NbScSe3 [R-3] by PBE => formation enthalpy -1.20 eV per atom
Au2Ba3H8 [I4/mmm] by r²SCAN => volume 14.9 Å^3/atom
CrSe [P42/mmc] by r²SCAN => largest site-resolved magnetic moment 3.54 μB, magnetization 0.98 T, ferromagnetic stabilization energy relative to the lowest competing magnetic order 4.9 meV per magnetic atom; vs expt.: CrSe (phase not stated): ordered moment = 2.9 μB (for Cr, in the basal plane, only the component perpendicular to c; non-collinear umbrella structure, total moment is larger, neutron diffraction)
AuCl4Tl [C2/c] by r2SCAN+rVV10 => mass density 5.53 g/cm³, formation energy with respect to competing phases -39 meV/atom, E_coh per atom 2.69 eV per atom
rutile MgF2 [P42/mnm], at 6 GPa by PET-OMAD-S (machine-learned potential) (remark: without LO-TO splitting) => highest optical phonon frequency at Γ 543 cm-1; vs expt.: MgF2 (rutile, P42/mnm) at ambient pressure: highest zone-centre phonon = 511.2 cm⁻¹ (single crystal, 300 K, Raman spectroscopy)
Li11Ga3 [R3m] by PBE => calculated E_g 0.00 eV
Ta2BBr2 [P-3m1] by r2SCAN+rVV10, from the Fermi surface => mean plasma energy ħω_p 3.96 eV
rock-salt CNb, at 5 GPa by PET-OMAD-S (machine-learned potential) => volume 10.8 Å^3/atom; vs expt.: CNb (Fm-3m) at ambient pressure: volume = 11.16 Å³/atom (diffraction)
CuOSeY [P4/nmm] by a Pourbaix diagram (r2SCAN+rVV10, with tabulated energies of ions and oxides) => maximum fraction of atoms other than O and H dissolved or released as gas at pH 7 between −0.7 and 0.7 V 67 %, Pilling–Bedworth ratio for the O-containing solids formed at the material's least stable point from −0.7 to 0.7 V at pH 7 0.3, maximum Pourbaix decomposition energy at pH 7 from −0.7 to 0.7 V 0.36 eV per atom
GaAs–AlAs alloy (40% AlAs) doped with Mg to 10^18.3 cm⁻³ and grown at 850 °C at anion share 0.7 by HSE (33% exact exchange) defect energies in mass action => log₁₀ of the valence-band hole concentration in cm⁻³ 18.13, common logarithm of the compensating charge per cubic centimetre 14.78, solute supersaturation Δμ -0.214 eV
hcp Y, +1.5% biaxial strain in the (11-20) plane by PBE+rVV10L => volume 33.0 Å^3/atom; vs expt.: unstrained Y (P63/mmc): volume = 33.79 Å³/atom (diffraction)
rutile F2Zn [P42/mnm], at 8 GPa by PBEsol => a-axis length 4.591 Å, lattice parameter c 3.101 Å, mass density 5.252 g/cm³, mean distance to the closest neighbouring atom 1.965 Å, shortest center-to-vertex distance in the F coordination polyhedron 1.965 Å, longest F–X distance (X = first-shell neighbor) 2.011 Å; vs expt.: F2Zn (P42/mnm) at ambient pressure: a = 4.703, c = 3.134 Å (296 K); F2Zn (tetragonal, P42/mnm) at ambient pressure: density = 4.9 g/cm³
wurtzite SZn [P63mc], -0.75% biaxial strain in the (0001) plane by PET-OMAD-S (machine-learned potential) => volume 19.0 Å^3/atom; vs expt.: unstrained SZn (P63mc): volume = 19.81 Å³/atom (diffraction)
Ag4Mn [P-3m1] by r²SCAN => magnetic moment per atom 0.00 μB/atom
CsF5Tl4 [P-1] by r²SCAN => volume 24.9 Å^3/atom
Fe [I4/mmm], -3.6% biaxial strain in the (110) plane, other dimensions held by MEAM (force field) => maximum zone-centre phonon frequency ω_max of the modelled cell 291.1 cm-1, total energy per atom referenced to zero strain 42.85 meV/atom, mean in-plane stress σ_∥ (positive = tensile) -16.95 GPa
KNaS4Sb2 [C2] by G0W0 from r2SCAN (with r2SCAN's spin-orbit coupling added) => calculated lowest direct G₀W₀ quasiparticle gap including SOC 2.32 eV, calculated G₀W₀+SOC gap difference E_g(direct) − E_g(fundamental) 0.00 eV
TiMoC [I-4m2] by PBE => formation enthalpy -0.45 eV per atom
B2Mn2W [I4/m] by r²SCAN => volume 10.0 Å^3/atom
cubic CTi by r²SCAN => ρ_ph(300 K) along the best-conducting direction (r2SCAN) 11.71 μΩ cm, resistivity ratio of the least conductive to the most conductive direction at the r2SCAN level 1, phonon-limited resistivity at 77 K from the Ziman formula (r2SCAN) 0.40 μΩ cm, r2SCAN relative temperature coefficient of the electron-phonon resistivity, d(ln ρ)/dT, at 300 K 0.56 % per K, r2SCAN Drude scattering time τ at 300 K 28.7 fs, ħω_p (r²SCAN) 3.82 eV
B2SSe3W [P3m1] by r2SCAN+rVV10 => volume 17.5 Å^3/atom
Cs2NbO6Sb [P21/m] by r²SCAN => magnetic moment per atom 0.00 μB/atom
O3TaTl [Pm-3m] by r2SCAN+rVV10, averaged at 300 K => average effective mass of holes 0.513 m₀
Cd4SSe2Te [P3m1], +0.75% biaxial strain in the (0001) plane by PBE => total energy per atom referenced to zero strain 0.644 meV/atom, mean in-plane stress σ_∥ (positive = tensile) 0.547 GPa